trigonal rubidium dysprosium tantalum oxide (Rb₃DyTa₂O₈) (P3̄m1, #164) by DFT-HSE06 (remark: 4f levels left out) => calculated least direct gap 5.96 eV, calculated band gap with spin-orbit coupling 5.88 eV, calculated least direct gap with spin-orbit coupling 5.92 eV
M'-yttrium tantalate (P2/c, #13), As incorporated on the Ta sublattice (As(Ta)), substituted fraction x = 1/4 by B3LYP => calculated widest gap near the Fermi level 5.925 eV, calculated gap between filled and empty levels 5.925 eV [measured: YTaO4 (P2/c): optical gap = 5.1 eV (at an unstated temperature, from absorption and luminescence, on a powder)]
tetragonal zinc beryllium oxide (ZnBeO₂) (I4̄2d, #122) by G₀W₀@r2SCAN (with r2SCAN's spin-orbit coupling added) => calculated excess of the least direct gap over the band gap by G0W0 with spin-orbit coupling 0.00 eV
LiCuIn2Te4 (Pc) by DFT-HSE06 => calculated band gap 1.59 eV
tetragonal ZrSr₂O₂Te₂ (I4/mmm, #139) by DFT (LDA) => bulk modulus 68 GPa
triclinic Ag₂Mo₂O₇ (silver dimolybdate) (P1̄, #2), (100) plane strained biaxially by -1% by r2SCAN+rVV10 => volume 13.0 Å³ per atom [measured: unstrained Ag2Mo2O7 (P-1): volume = 13.37 Å³/atom (diffraction)]
Y3ScAl4 (P4/mmm) by DFT-r2SCAN => plasma frequency 3.28 eV, rms Fermi velocity 5.25 ×10⁵ m/s, resistivity times mean free path 25.4 ×10⁻¹⁶ Ω m², lowest plasma frequency 2.68 eV, highest plasma frequency 3.55 eV, resistivity times mean free path along best axis 22.1 ×10⁻¹⁶ Ω m²
tetragonal Hf-Ta-Cd compound HfTaCd (P4/nmm, #129) by DFT-r2SCAN => resistivity times mean free path, ρλ (along c) 37.92 10⁻¹⁶ Ω m²
orthorhombic barium lanthanum indium sulfide (BaLa₂In₂S₇) (Pbam, #55) by PBE+D3 => energy of formation -1.64 eV per atom
rhombohedral cesium rubidium oxide (CsRbO) (R3m, #160), (112̄0) face, film 4.1 angstroms in thickness by DFT-HSE06 => calculated smallest direct gap 1.468 eV
orthorhombic strontium magnesium antimonide (Sr₂MgSb₂) (Cmc2₁, #36) by DFT-HSE06 => calculated band gap 1.36 eV
rhombohedral bismuth tin telluride (Bi₆SnTe₁₀) (R3̄m, #166) by r2SCAN+rVV10 => bulk over shear modulus 1.59, longitudinal sound speed 2.76 km/s, transverse sound speed 1.61 km/s, mean sound speed 1.79 km/s, Debye temperature 163 K, minimum lattice thermal conductivity 0.31 W/(m K)